When CH3Cl3Sn (Pnma) at ambient pressure is measured, the volume is 20.38 Å³/atom (293 K, diffraction). According to r²SCAN+D3(BJ), CH₃Cl₃Sn (space group Pnma) (under 2 GPa) has an average volume per atom of 16.7 A^3/atom.
At the PBEsol level, Si₄C₃Ge (space group I-42m) (under 2.5 GPa) shows an average volume per atom of 12.3 A^3/atom.